Calculated properties

compound; space group; case; measured; theory; remark; result
WMo2S2Se4; Cm; -; -; GFN1-xTB (tight binding); -; frequency of the lowest Γ-point optical mode (negative values denote imaginary frequencies) 81.08 cm^-1
Co7Ni2; P-31m, no. 162; -; -; HISS; -; average volume per atom 11.8 Å³/atom
La3RhZn; C2/m, no. 12; -; -; r2SCAN; -; "C_abs/V of a small sphere in water (400–700 nm) 18 μm²/μm³; C_abs/V of a small sphere in water (700–1350 nm) 4.5 μm²/μm³"
ZnCo3Te4; P-43m; -; -; r2SCAN; -; "largest local moment 2.30 Bohr magnetons; magnetization 0.00 T; energy by which FM order is favored over the best competing order -164 meV per magnetic atom"
NiVO3; P-1, no. 2; -; -; GW (G0W0 from r2SCAN); -; "spectral weight of the quasiparticle peak at the VBM 0.66; CBM quasiparticle weight Z 0.66"
BeO; P42/mnm; +1% biaxial strain in the (100) plane; unstrained BeO (P42/mnm): volume 6.97 Å³/atom (diffraction); HSE06; -; average volume per atom 7.2 Å³/atom
X2-Er2SiO5; -; evaluated at temperature T = 600 K; -; r2SCAN; -; "cubic-to-harmonic force ratio in percent at classical thermal displacements 19; percentage contribution of four-phonon processes to the scattering of heat-carrying phonons 14; percentage of κ_lat carried by phonon coherences 27"
Y4N2Te2Se; C2/m, no. 12; -; -; r2SCAN+SOC; The undoped crystal's own electrons and holes change the coefficient by 10 μV/K or more up to 10¹⁸ per cm³ at 600 K and up to 10¹⁹ at 900 K, and the second set's often at heavier doping and lower temperature too. Those values hang on the gap, and on giving electrons and holes the same relaxation time. r2SCAN usually makes a gap too narrow. HSE06 gives these bands a gap of 1.05 eV; "Seebeck coefficient along the maximum-conductivity direction at zero doping and T = 600 K 134 uV/K; Seebeck coefficient along the maximum-conductivity direction at zero doping and T = 900 K 69 uV/K; S (undoped, second-best conducting axis, 600 K) 342 uV/K; S (undoped, second-best conducting axis, 900 K) 329 uV/K; 600 K undoped thermopower along the axis of third-highest σ 457 uV/K; 900 K undoped thermopower along the axis of third-highest σ 414 uV/K"
MgB2Se6 bilayer; -; -; -; r2SCAN+rVV10; -; "normal stiffness per unit area 47.8 GPa/nm; interlayer shear stiffness 8.1 GPa/nm; vertical separation Δz from the lower layer's top atom to the upper layer's bottom atom 2.422 Å"
Fe2Zn; P-3m1, no. 164; -; -; r2SCAN; -; Fermi-level density of states 0.53 per eV per atom
Mg6ZrS8; Fm-3m, no. 225; -; -; r2SCAN+SOC; -; "valence-band spin-orbit splitting Δ_SO 0.10 eV; spin-orbit-induced spin splitting in the valence band 0.00 meV; valence-band linear Rashba/Dresselhaus spin-splitting coefficient 0.00 eV Å; conduction-electron spin splitting 0.00 meV; spin-splitting coefficient α_CB 0.00 eV Å"
La2CoScO6; Fm-3m; -; -; HSE06; -; calculated electronic band gap 4.20 eV
CaAu2O4; I41/a, no. 88; point defect Cl_O; -; r2SCAN with HSE06 band edges; -; emission linewidth at 300 K for hole capture by the 0 charge state 0.49 eV
PaOSI; R3m, no. 160; -; -; r2SCAN+rVV10 shifted to the HSE06 gap; -; "refractive index for 589 nm light polarised normal to the c axis 3.33; refractive index at 589 nm for light polarized along c 3.15"
Bi2Sb2Te3; R-3m, no. 166; point defect Pb_Bi, substitution level 1/8; -; r2SCAN; -; "length of lattice vector a 4.369 Å; avg. dopant–NN distance (3 neighbors) 3.087 Å; ΔV/V (per-atom volumes) -0.730 %"
KCaPrCl6; P-31c, no. 163; -; -; r2SCAN+rVV10; -; "principal component of the electric field gradient at the potassium site 0.38 ×10²¹ V/m²; electric field gradient asymmetry η at the potassium nucleus 0.00; size of the K NMR quadrupolar coupling C_Q 0.560 MHz; highest zero-field quadrupole resonance frequency of the K nuclei 0.280 MHz; principal component of the electric field gradient at the calcium site 0.33 ×10²¹ V/m²; electric field gradient asymmetry η at the calcium nucleus 0.00"
La5PtCu2; I4/mcm, no. 140; -; -; r2SCAN; -; Fermi-level density of states 0.79 per eV per atom
Ce3Si2S8Cl; C2/c, no. 15; -; volume 23.45 Å³/atom (diffraction); r2SCAN; -; average volume per atom 23.8 Å³/atom
RuCo7; P-6m2, no. 187; -; -; PBEsol; -; average volume per atom 10.7 Å³/atom
LaNiPdSi2; I-4m2, no. 119; (103) surface, Ni termination above Si; -; r2SCAN; -; WF 3.68 eV
Bi2Se2Te; R3m, no. 160; (0001) biaxial strain, ε = +3%; unstrained Bi2Se2Te (alloy, R-3m): band gap 0.25 eV (ARPES at 10-80 K); GW (G0W0 from PBE); -; calculated direct band gap 0.421 eV
Sr2Np2N5; Ima2, no. 46; -; -; r2SCAN; -; magnetization M 0.00 μ_B/atom
RbAgNpBr6; P-31c, no. 163; -; -; r2SCAN+rVV10; -; "distance to the convex hull 37 meV/atom; cohesion energy 3.43 eV per atom; D_calc 4.50 g/cm3; formation energy E_f calculated with spin–orbit coupling (SOC) -1.443 eV per atom"
CaLa2CoSn; P4/mmm, no. 123; -; -; r2SCAN; -; "shear modulus of elasticity 29.0 GPa; Young's modulus E 72.4 GPa; Poisson ratio 0.25; D_calc 5.73 g/cm3; incompressibility K 48.1 GPa; universal elastic anisotropy (A_U) 0.05"
Na3AgO2; Ibam; self-trapped hole; -; r2SCAN; no self-trapped carrier was found; trapping energy E_trap 0.00 eV
SrIn2SnO6; R-3; (11-20) surface, 8.3 Å film; -; r2SCAN+rVV10; -; surface electron affinity 4.36 eV
Ta6NbIr; Cmmm, no. 65; 193Ir Mössbauer spectrum; -; r2SCAN; -; δ(Ir) relative to metallic Ir 1.17 mm/s
rhombohedral BiFeO3; -; +1.8% [1-100]/[11-20] shear strain; -; CHGNet 0.3.0 (machine-learned potential); -; "strain energy 0.460 meV/atom; shear stress τ 0.672 GPa"
Al2SiO5 glass; -; point defect v_O; -; HSE06; "this method missed its lab check; a learned potential made the glass; HSE06 spreads holes too much in silica; only 2 of 6 sites gave a value"; site-to-site standard deviation of the vertical transition level (+2 → +1) relative to the valence band maximum 0.07 eV
YScRh2; P4/mmm, no. 123; -; -; r2SCAN; -; (ρλ)_max (worst transport axis) 15.6 ×10⁻¹⁶ Ω m²
Ni3Sn4; C2/m; (201) surface, no spin; -; r2SCAN; -; surface energy 1.05 J m-2
β-CsCl; -; -; CsCl (Pm-3m): shear modulus 10.1 GPa, Young's modulus 25 GPa; WC; -; "Hill shear modulus 6.53 GPa; VRH-averaged elastic modulus E 16.93 GPa; C11 31.77 GPa; C12 4.95 GPa; C44 3.85 GPa"